B11 TiAu was studied in DFT-r2SCAN, where its volume equals 16.8 Å³ per atom. When TiAu (Pm-3m) is measured, the volume is 17.23 Å³/atom (diffraction).